Measurements on Ni3Sn (P63/mmc) find a band gap of 0 eV (a metal, no gap) and a Sommerfeld coefficient of 9 mJ/(mol K²) (from the heat capacity, on a polycrystal). At the PBEsol+DMFT at 600 K with a fixed double counting, paramagnetic level, D019 Ni3Sn (double counting: fixed, kelvin: 600) shows a calculated paramagnetic-phase band gap from dynamical mean-field theory of 0.0 eV, a correlation-induced mass enhancement calculated with DMFT of 1.5, a Sommerfeld constant per formula unit calculated within DMFT of 6.9 mJ/(mol K²), a largest long-time local moment (z component, paramagnetic DMFT) of 0.1 Bohr magnetons and a largest DMFT instantaneous local moment m_inst along the spin quantisation axis of 0.98 Bohr magnetons. Measurements on NaCo2O4 (P63/mmc) find a Sommerfeld coefficient of 49.98 mJ/(mol K²) (approximate value). According to PBEsol+DMFT at 600 K, paramagnetic, NaCo2O4 (space group C2/m) (double counting: following, kelvin: 600) has a calculated paramagnetic-phase band gap from dynamical mean-field theory of 0.0 eV, a correlation-induced mass enhancement calculated with DMFT of 1.7, a Sommerfeld constant per formula unit calculated within DMFT of 21.0 mJ/(mol K²), a largest long-time local moment (z component, paramagnetic DMFT) of 0.4 Bohr magnetons and a largest DMFT instantaneous local moment m_inst along the spin quantisation axis of 1.32 Bohr magnetons. As measured, KNi2S2 (I4/mmm) has a band gap of 0 eV (a metal, no gap) and a Sommerfeld coefficient of 68 mJ/(mol K²) (from 1.8 to 20 K, from the heat capacity, on a polycrystal). At the PBEsol+DMFT at 600 K with a fixed double counting, paramagnetic level, tetragonal KNi2S2 (space group #139) (double counting: fixed, kelvin: 600) shows a calculated paramagnetic-phase band gap from dynamical mean-field theory of 0.0 eV, a correlation-induced mass enhancement calculated with DMFT of 1.8, a Sommerfeld constant per formula unit calculated within DMFT of 25.2 mJ/(mol K²), a largest long-time local moment (z component, paramagnetic DMFT) of 0.3 Bohr magnetons and a largest DMFT instantaneous local moment m_inst along the spin quantisation axis of 1.08 Bohr magnetons. Measurements on LiFeAs (P4/nmm) find a Sommerfeld coefficient of 9.99 mJ/(mol K²) (above the critical temperature, by relaxation calorimetry, on a single crystal). According to PBEsol+DMFT at 600 K with a fixed double counting, paramagnetic, tetragonal LiFeAs (lithium iron arsenide) (space group #129) (double counting: fixed, kelvin: 600) has a calculated paramagnetic-phase band gap from dynamical mean-field theory of 0.0 eV, a correlation-induced mass enhancement calculated with DMFT of 2.9, a Sommerfeld constant per formula unit calculated within DMFT of 13.4 mJ/(mol K²), a largest long-time local moment (z component, paramagnetic DMFT) of 1.3 Bohr magnetons and a largest DMFT instantaneous local moment m_inst along the spin quantisation axis of 2.15 Bohr magnetons. In the lab, LaCu3Ru4O12 (Im-3) shows a Sommerfeld coefficient of 137.6 mJ/(mol K²) (at a low temperature, from the specific heat, on a polycrystal). According to PBEsol+DMFT at 600 K, paramagnetic, quadruple perovskite LaCu3Ru4O12 (double counting: following, kelvin: 600) has a calculated paramagnetic-phase band gap from dynamical mean-field theory of 0.0 eV, a correlation-induced mass enhancement calculated with DMFT of 4.8, a Sommerfeld constant per formula unit calculated within DMFT of 391.0 mJ/(mol K²), a largest long-time local moment (z component, paramagnetic DMFT) of 2.0 Bohr magnetons and a largest DMFT instantaneous local moment m_inst along the spin quantisation axis of 2.39 Bohr magnetons. When CoS2 (Pa-3) is measured, the band gap is 0 eV (a metal, no gap) and the Sommerfeld coefficient is 21.6 mJ/(mol K²) (single crystal). At the PBEsol+DMFT at 600 K with J = 0.4 eV and a fixed double counting, paramagnetic level, CoS2 (space group Pa-3) (j: 0.4, double counting: fixed, kelvin: 600) shows a calculated paramagnetic-phase band gap from dynamical mean-field theory of 0.0 eV, a correlation-induced mass enhancement calculated with DMFT of 1.9, a Sommerfeld constant per formula unit calculated within DMFT of 13.1 mJ/(mol K²), a largest long-time local moment (z component, paramagnetic DMFT) of 0.5 Bohr magnetons and a largest DMFT instantaneous local moment m_inst along the spin quantisation axis of 1.37 Bohr magnetons. In experiments on LaNiO3 (R-3c), the band gap is 0 eV (a metal, no gap) and the Sommerfeld coefficient is 11.7 mJ/(mol K²) (on a single crystal). According to PBEsol+DMFT at 600 K, paramagnetic, LaNiO3 (space group Pnma) (double counting: following, kelvin: 600) has a calculated paramagnetic-phase band gap from dynamical mean-field theory of 0.0 eV, a correlation-induced mass enhancement calculated with DMFT of 2.8, a Sommerfeld constant per formula unit calculated within DMFT of 11.3 mJ/(mol K²), a largest long-time local moment (z component, paramagnetic DMFT) of 0.6 Bohr magnetons and a largest DMFT instantaneous local moment m_inst along the spin quantisation axis of 1.38 Bohr magnetons. When MnSi (P213) is measured, the band gap is 0 eV (a metal, no gap) and the Sommerfeld coefficient is 36.4 mJ/(mol K²) (heat capacity). At the PBEsol+DMFT at 600 K with J = 1 eV and a fixed double counting, paramagnetic level, B20 manganese monosilicide (j: 1.0, double counting: fixed, kelvin: 600) shows a calculated paramagnetic-phase band gap from dynamical mean-field theory of 0.0 eV, a correlation-induced mass enhancement calculated with DMFT of 3.5, a Sommerfeld constant per formula unit calculated within DMFT of 22.3 mJ/(mol K²), a largest long-time local moment (z component, paramagnetic DMFT) of 1.5 Bohr magnetons and a largest DMFT instantaneous local moment m_inst along the spin quantisation axis of 2.41 Bohr magnetons. As measured, Fe2B (I4/mcm) has a band gap of 0 eV (a metal, no gap) and a Sommerfeld coefficient of 10.641 mJ/(mol K²). At the PBEsol+DMFT at 600 K with a fixed double counting, paramagnetic level, CuAl2-type diiron boride (double counting: fixed, kelvin: 600) shows a calculated paramagnetic-phase band gap from dynamical mean-field theory of 0.0 eV, a correlation-induced mass enhancement calculated with DMFT of 2.5, a Sommerfeld constant per formula unit calculated within DMFT of 46.1 mJ/(mol K²), a long-time local moment from DMFT of 1.1 Bohr magnetons and a DMFT instantaneous local magnetic moment of 2.03 Bohr magnetons. Experiment gives CaVO3 (Pnma) a Sommerfeld coefficient of 9.25 mJ/(mol K²) (below 20 K, by heat-pulse calorimetry, on a polycrystal). At the PBEsol+DMFT at 600 K, paramagnetic level, orthorhombic CaVO3 (space group Pnma) (double counting: following, kelvin: 600) shows a calculated paramagnetic-phase band gap from dynamical mean-field theory of 0.0 eV, a correlation-induced mass enhancement calculated with DMFT of 2.0, a Sommerfeld constant per formula unit calculated within DMFT of 12.3 mJ/(mol K²), a largest long-time local moment (z component, paramagnetic DMFT) of 0.5 Bohr magnetons and a largest DMFT instantaneous local moment m_inst along the spin quantisation axis of 1.58 Bohr magnetons. When Sr2MoO4 (I4/mmm) is measured, the band gap is 0 eV (a metal, no gap) and the Sommerfeld coefficient is 11.97 mJ/(mol K²) (below 10 K, by heat-pulse calorimetry, on a polycrystal). According to PBEsol+DMFT at 600 K with J = 0.26 eV, paramagnetic, layered perovskite Sr2MoO4 (j: 0.26, double counting: following, kelvin: 600) has a calculated paramagnetic-phase band gap from dynamical mean-field theory of 0.0 eV, a correlation-induced mass enhancement calculated with DMFT of 1.5, a Sommerfeld constant per formula unit calculated within DMFT of 10.8 mJ/(mol K²), a largest long-time local moment (z component, paramagnetic DMFT) of 0.5 Bohr magnetons and a largest DMFT instantaneous local moment m_inst along the spin quantisation axis of 1.68 Bohr magnetons. Experimentally, LiV2O4 (spinel, Fd-3m) has a Sommerfeld coefficient of 399.7 mJ/(mol K²) (approximate, low-temperature heavy-fermion state, specific heat). According to PBEsol+DMFT at 600 K, paramagnetic, LiV2O4 spinel (double counting: following, kelvin: 600) has a calculated paramagnetic-phase band gap from dynamical mean-field theory of 0.0 eV, a correlation-induced mass enhancement calculated with DMFT of 3.9, a Sommerfeld constant per formula unit calculated within DMFT of 187.1 mJ/(mol K²), a largest long-time local moment (z component, paramagnetic DMFT) of 1.2 Bohr magnetons and a largest DMFT instantaneous local moment m_inst along the spin quantisation axis of 1.78 Bohr magnetons. When CoTe2 (Pnnm) is measured, the band gap is 0 eV (a metal, no gap) and the Sommerfeld coefficient is 12.45 mJ/(mol K²) (below 7 K, from the heat capacity, on a single crystal). According to PBEsol+DMFT at 600 K with a fixed double counting, paramagnetic, mattagamite (cobalt ditelluride) (double counting: fixed, kelvin: 600) has a calculated paramagnetic-phase band gap from dynamical mean-field theory of 0.0 eV, a correlation-induced mass enhancement calculated with DMFT of 1.7, a Sommerfeld constant per formula unit calculated within DMFT of 12.4 mJ/(mol K²), a largest long-time local moment (z component, paramagnetic DMFT) of 0.5 Bohr magnetons and a largest DMFT instantaneous local moment m_inst along the spin quantisation axis of 1.43 Bohr magnetons.